Computed values

When TmIn3 (Pm-3m) is calculated with r²SCAN+D3, the length of lattice vector a is 4.544 angstrom. In experiments on it, a = 4.561 Å (diffraction).
We ran BEEF-vdW on trigonal ZrSeS (P3m1) and found that its length of lattice vector a is 3.754 angstrom and its c lattice constant is 6.489 angstrom.
When monoclinic Mo2SSe2Te (Pm) ((001) biaxial strain, ε = -1%) is calculated with HSE06+D3, the length of lattice vector a is 5.617 angstrom, the cell length b is 3.252 angstrom, the c lattice constant is 6.916 angstrom, the ρ_calc is 6.908 g cm⁻³, the ⟨d_NN⟩ is 2.471 angstrom and the minimum distance from Se to its nearest neighbors is 2.500 angstrom.
We ran HSE06 hybrid DFT on monoclinic AuSbTe (C2/c) and found that its length of lattice vector a is 11.99 angstrom, its cell length b is 4.697 angstrom, its c lattice constant is 12.49 angstrom, its ρ_calc is 8.735 g cm⁻³, its ⟨d_NN⟩ is 2.713 angstrom and its conventional unit-cell parameter β is 105.1 deg. As measured, it has a = 11.947, b = 4.481, c = 12.335 Å (single crystal, single-crystal X-ray diffraction, on the paper's own axes).
We ran r2SCAN meta-GGA on CdHgSeTe (P3m1) and found that its length of lattice vector a is 4.509 angstrom, its c lattice constant is 22.01 angstrom, its ρ_calc is 6.679 g cm⁻³ and its ⟨d_NN⟩ is 2.732 angstrom.
We ran r2SCAN meta-GGA on cubic TiCr2 (Fd-3m) (under uniaxial strain of -0.5% in the [111] direction) and found that its length of lattice vector a is 6.819 angstrom, its ρ_calc is 6.363 g cm⁻³, its ⟨d_NN⟩ is 2.543 angstrom, its minimum distance from Cr to its nearest neighbors is 2.406 angstrom, its maximum distance from Cr to its first-shell neighbors is 2.416 angstrom and its average lateral strain is 0.162 %. As measured, unstrained TiCr2 (Fd-3m) has a = 6.965 Å.
When rhombohedral IrPt3Rh4 (R-3m) (at 4.5 gigapascals) is calculated with r2SCAN meta-GGA, the length of lattice vector a is 5.433 angstrom, the c lattice constant is 13.29 angstrom, the ρ_calc is 17.44 g cm⁻³, the ⟨d_NN⟩ is 2.714 angstrom, the minimum distance from Rh to its nearest neighbors is 2.714 angstrom and the maximum distance from Rh to its first-shell neighbors is 2.716 angstrom.
When rhombohedral MgTi3Ru4 (R-3m) ((0001) biaxial strain, ε = +1%) is calculated with r2SCAN meta-GGA, the length of lattice vector a is 4.393 angstrom, the c lattice constant is 20.91 angstrom, the ρ_calc is 8.159 g cm⁻³, the ⟨d_NN⟩ is 2.597 angstrom, the minimum distance from Ru to its nearest neighbors is 2.533 angstrom and the maximum distance from Ru to its first-shell neighbors is 3.060 angstrom.
When As substituting for S in RbKS (Pnma) (1 in 8) is calculated with HSE06 hybrid DFT, the length of lattice vector a is 8.321 angstrom, the cell length b is 5.073 angstrom, the c lattice constant is 9.594 angstrom, the average distance from the impurity site to the 9 nearest atoms is 3.499 angstrom and the per-atom volume change ΔV/V_0 is 2.692 %.
We ran r2SCAN meta-GGA on monoclinic Cu2InAlS2Se2 (C2) and found that its length of lattice vector a is 7.822 angstrom, its cell length b is 11.09 angstrom and its c lattice constant is 5.544 angstrom.
We ran r²SCAN+rVV10 on orthorhombic SnTe (Pnma) (at 2 gigapascals) and found that its length of lattice vector a is 12.00 angstrom, its cell length b is 4.375 angstrom, its c lattice constant is 4.593 angstrom, its ρ_calc is 6.785 g cm⁻³, its ⟨d_NN⟩ is 2.930 angstrom and its minimum distance from Sn to its nearest neighbors is 2.930 angstrom. Measurements on SnTe (cubic, Fm-3m) at ambient pressure find a density of 6.45 g/cm³.
We ran r2SCAN meta-GGA on Ta-site Pb (Pb(Ta)) (site 1 of 2) in rhombohedral HfTa2MoC3 (R3m) (substitution level 1/8) and found that its length of lattice vector a is 3.120 angstrom, its c lattice constant is 31.30 angstrom, its average distance from the impurity site to the 3 nearest atoms is 2.547 angstrom and its per-atom volume change ΔV/V_0 is 1.704 %.
We ran r2SCAN meta-GGA on monoclinic Hf2CoNi (P21/m) and found that its length of lattice vector a is 5.077 angstrom, its cell length b is 4.074 angstrom, its c lattice constant is 6.368 angstrom, its ρ_calc is 12.60 g cm⁻³, its ⟨d_NN⟩ is 2.620 angstrom and its conventional unit-cell parameter β is 108.2 deg.
When trigonal CaMg2AsBi (P3m1) is calculated with r2SCAN meta-GGA, the length of lattice vector a is 4.550 angstrom and the c lattice constant is 7.418 angstrom.
When Pd5Al3 (P63/mcm) is calculated with r2SCAN meta-GGA, the length of lattice vector a is 7.217 angstrom and the c lattice constant is 5.226 angstrom.
When tetragonal HfNi6Sb (P4/mmm) is calculated with r2SCAN meta-GGA, the length of lattice vector a is 3.701 angstrom, the c lattice constant is 7.342 angstrom, the ρ_calc is 10.78 g cm⁻³ and the ⟨d_NN⟩ is 2.606 angstrom.